Zr2BC (Cmcm) / r²SCAN / Im ε_inter at ħω = 3 eV 13 / Im ε_inter at ħω = 5 eV 8.9
Zn6SnO8 (zinc tin oxide) (Fm-3m) / rigid-ion Morse (force field) / lowest zone-center optical phonon frequency (negative if imaginary) 75.88 cm^-1
BaPdAg2Ga4 (R-3m) / r²SCAN / colour parameter L* 81 / colour parameter a* 2 / b* 3 / metric chroma C*_ab 4
MnIn2AlS6 (manganese indium aluminum sulfide) (C2/c) / r²SCAN / Mn-projected ⟨ω_ph⟩ 183 cm^-1 / In-projected ⟨ω_ph⟩ 123 cm^-1 / Al-projected ⟨ω_ph⟩ 264 cm^-1 / S-projected ⟨ω_ph⟩ 242 cm^-1
Hf(0001) on La2O3(0001) (A-type sesquioxide structure) / r²SCAN+rVV10 (remark: this method failed a lab check: a work of adhesion's change between two substrates) / work of separation 1.74 J/m^2 / work of adhesion (limited to the metal's work of cohesion) 1.74 J/m^2 / equilibrium contact angle 101 °
orthorhombic Ag3Sn, neutral vacant silver site, Wyckoff position 2a at (0.25, 0.25, 0.17), Ag-rich limit / r²SCAN / ΔE_f 0.41 eV
Hf-Pd-Zn compound HfPd2Zn3 (P4mm) / r²SCAN / colour parameter L* 79 / colour parameter a* -1 / b* 11 / metric chroma C*_ab 11
Sc3RhO6 (scandium rhodium oxide) (R-3), temp. 600 K / r²SCAN / median mean free path of heat-carrying phonons 29 nm / median group velocity of heat-carrying phonons 3.8 km s⁻¹ / median τ_ph (heat carriers) 6.9 ps
WP4O12 (C2/c) / r²SCAN+U shifted to the HSE06 gap / calculated absorption onset relative to the band gap 1.53 eV / direct absorption edge (α = 10 μm⁻¹) 4.80 eV / 589 nm absorption coefficient due to k-conserving transitions 0.00 per μm / ideal solar cell efficiency for a 0.5 μm thick absorber with direct absorption only 1.5 %
TlSe-type indium monotelluride / DFT-LDA / calculated band-gap energy 0.00 eV; vs measured: band gap 0.22 eV (polycrystal, optical absorption)
Cu2TiS3 (copper titanium sulfide) (C2/m) / r²SCAN / m*_DOS (electrons) 2.6 mₑ / electron effective density of states (Nc) at room temperature 1e+20 per cm³ / energy separation between the two lowest conduction bands 0.39 eV / effective mass (holes) 0.89 mₑ / hole density-of-states effective mass 1.8 mₑ / effective density of states in the valence band at room temperature 6.3e+19 per cm³
K2TlAgF6 (potassium thallium silver fluoride) (P21/c) / r²SCAN / energy above the hull (EAH) 24 meV per atom / cohesive energy per atom 3.48 eV per atom / density 4.88 g/cm^3 / formation energy with SOC -2.271 eV per atom